How well do first-principles methods describe rock-salt AgCl?

Heat capacity at 300 K
- calculated, DFT-r2SCAN: 51.24 J/(K mol AgCl)
- calculated, DFT-PBEsol: 51.46 J/(K mol AgCl)
- calculated, DFT (LDA): 50.3 J/(K mol AgCl)
- experiment: 50.8 J/(mol K) (heat capacity, 298.15 K, evaluated compilation)

Band gap
- calculated, DD-RSH-CAM with spin-orbit coupling, on the r2SCAN structure: 3.58 eV
- calculated, HSE06@PBE: 2.35 eV
- calculated, GW (G0W0@HSE06): 2.87 eV
- calculated, PBE0, on the r2SCAN structure: 3.10 eV
- calculated, DD-r2SCANH with spin-orbit coupling: 3.18 eV
- calculated, DFT-PBEsol: 0.72 eV
- calculated, rVV10: 0.74 eV
- calculated, DFT-r2SCAN: 1.43 eV
- calculated, PBE0: 3.12 eV
- calculated, PBE with ACBN0's U's: 2.66 eV
- calculated, DFT (LDA): 0.61 eV
- calculated, GW (G0W0@LDA): 2.38 eV
- calculated, DFT-HSE06: 2.41 eV
- calculated, DFT-PBE: 0.91 eV
- experiment: 3.25 eV (indirect)
- experiment: 3.2 eV (indirect)
- experiment: 3.33 eV

Cohesive energy
- calculated, AFQMC: 2.792 eV/atom
- calculated, r2SCAN+rVV10: 2.91 eV/atom
- calculated, diffusion Monte Carlo, on the r2SCAN structure: 2.64 eV/atom
- calculated, AFQMC on cohesion (with the RPA's size correction): 2.79 eV/atom
- calculated, AFQMC, on the r2SCAN structure: 2.79 eV/atom
- calculated, RPA, on the r2SCAN structure: 2.56 eV/atom
- calculated, DFT-PBE: 2.43 eV/atom
- calculated, diffusion Monte Carlo on cohesion (with LDA's fixed nodes): 2.62 eV/atom
- calculated, DFT-r2SCAN: 2.73 eV/atom
- experiment: 127 kcal/mol, or 2.75 eV per atom
- experiment: 545 kJ/mol, or 2.82 eV per atom (heats of formation)
- experiment: 533.3 kJ/mol, or 2.7636 eV per atom (298 K)
- experiment: 127.5 kcal/mol, or 2.764 eV per atom (NaCl type)

Volume
- calculated, HSE06+D3: 20.69 Å³/atom
- calculated, RPBE+D3: 22.32 Å³/atom
- calculated, DFT-r2SCAN: 21.31 Å³/atom
- calculated, PBEsol+D3(BJ): 19.67 Å³/atom
- calculated, DFT (LDA): 19.23 Å³/atom
- calculated, revTPSS: 21.1 Å³/atom
- calculated, DFT-PBE: 22.02 Å³/atom
- calculated, PET-OMAD-S (machine-learned potential): 20.19 Å³/atom
- calculated, CHGNet 0.3.0+D3(BJ) (machine-learned potential): 20.9 Å³/atom
- calculated, rev-vdW-DF2: 21.16 Å³/atom
- calculated, r2SCAN+D4: 20.96 Å³/atom
- calculated, DFT-HSE06: 22.02 Å³/atom
- calculated, revPBE+D3: 20.85 Å³/atom
- calculated, PBE0: 21.96 Å³/atom
- experiment: 21.33 Å³/atom (diffraction)

Highest zone-center phonon (calculated without LO-TO splitting)
- calculated, PBE+rVV10L: 108.9 cm⁻¹
- calculated, DFT-PBEsol: 117.2 cm⁻¹
- calculated, DFT-r2SCAN: 115.5 cm⁻¹
- calculated, DFT-PBE: 92.72 cm⁻¹
- calculated, PBE+D3: 104.3 cm⁻¹
- calculated, PET-OMat-S (machine-learned potential): 94.88 cm⁻¹
- calculated, PET-MAD-S 1.6 (machine-learned potential): 118.1 cm⁻¹
- calculated, r2SCAN+D3(BJ): 128.6 cm⁻¹
- calculated, GFN1-xTB (tight binding): 126 cm⁻¹
- calculated, CHGNet 0.3.0 (machine-learned potential): 95.12 cm⁻¹
- calculated, PBEsol+D3: 137.9 cm⁻¹
- calculated, DFT (LDA): 131.5 cm⁻¹
- calculated, SCAN: 118.7 cm⁻¹
- calculated, revPBE: 72.26 cm⁻¹
- experiment: 119 cm⁻¹ (25 K, far-infrared reflection)
- experiment: 105 cm⁻¹ (290 K, far-infrared reflection)

Thermal expansion at 300 K
- calculated, DFT-PBEsol: 27.17 10⁻⁶/K
- calculated, DFT (LDA): 20.49 10⁻⁶/K
- calculated, DFT-r2SCAN: 26.7 10⁻⁶/K
- experiment: 30 10⁻⁶/K (cubic)
- experiment: 30.01 10⁻⁶/K (298 K)
- experiment: 31 10⁻⁶/K (face centered cubic)
- experiment: 32.9 10⁻⁶/K (295 K, compiled room-temperature measurements)